Simulation summary

AlB2-type ZrB2 (P6/mmm); r2SCAN; electronic DOS in a window of about ±0.2 eV centered on the Fermi energy: 0.095 states/eV per atom; Voigt–Reuss–Hill shear modulus: 239.6 GPa; aggregate Young's modulus Y (VRH): 540.9 GPa; C11: 581.3 GPa; C12: 52.33 GPa; C13: 120.4 GPa [measured: shear modulus = 220 GPa (ceramic), Young's modulus = 503 GPa (hexagonal), C11 = 568 GPa (hexagonal), C12 = 56.9 GPa (single crystal, 300 K), C13 = 120.5 GPa (single crystal, 300 K)]
rhombohedral NiMnAl2O6 (R3); r2SCAN+U; max. atomic moment: 2.62 Bohr magnetons; energy change from FM to the most stable non-FM ordering: -48.5 meV per magnetic atom
ScAlO3 perovskite, (001) plane strained biaxially by -1.2%; PBE; static ε_r: 19.8
tetragonal Pb2SnTiO6 (P4/mmm); PBE; hole effective mass m_h* harmonically averaged over directions: 0.454 m_0
cubic RbPbBr3; HSEsol; computed E_gap: 2.02 eV
Cu2Sb-type Fe2As; r2SCAN; max. atomic moment: 2.90 Bohr magnetons; net magnetization: 1.01 T [measured: ordered moment = 2.05 μB (for Fe, 290 K, Fe II site)]
cubic TaNb2 (Fd-3m); PET-MAD-S 1.6 (machine-learned potential); lowest Γ-point phonon frequency excluding acoustic modes (imaginary reported as negative): 100.6 cm^-1
cubic Na2Te (Fm-3m); PET-OMAD-S (machine-learned potential); cell volume per atom: 31.8 Å3/atom [measured: volume = 32.42 Å³/atom (diffraction)]
rhombohedral NaHoO2 (R-3m); PBEsol; ρ: 6.77 g/cc
trigonal Ga8P3As2Sb3 (P3m1); PET-MAD-S 1.6 (machine-learned potential); cell volume per atom: 24.0 Å3/atom
hexagonal V4Sn3GeH4 (P-6m2); MACE-MPA-0 (machine-learned potential) (remark: doubtful: it relaxed to a cell whose proportions differ from the given one's by over 8%); E_form: -0.07 eV per atom
InAuCuSn (P3m1); PBEsol; ρ: 10.26 g/cc; average nearest-neighbor distance ⟨d_NN⟩: 2.661 Å; lattice parameter a: 4.195 Å; length of lattice vector c: 5.247 Å; mean Cu-site bond distance (CN = 8): 2.681 Å
tetragonal Sr3Fe2ScO8 (P4/mmm); r2SCAN; max. atomic moment: 3.39 Bohr magnetons; net magnetization: 0.00 T; absolute value of the spin polarization at E_F: 0.0 %; energy change from FM to the most stable non-FM ordering: -15.4 meV per magnetic atom
rock-salt NaI; PBEsol; cell volume per atom: 32.9 Å3/atom [measured: volume = 33.90 Å³/atom (diffraction)]
tetragonal La2Cu2In (P4/mbm); r2SCAN; ρ: 7.11 g/cc; cohesive energy per atom: 3.98 eV per atom; total DOS at the Fermi energy: 0.69 per eV per atom
tetragonal ZrCuSiP (P4/nmm); r2SCAN+rVV10; ρ: 5.88 g/cc; signed distance to the hull of all other phases (positive above): 8 meV/atom; cohesive energy per atom: 5.43 eV per atom; total DOS at the Fermi energy: 0.14 per eV per atom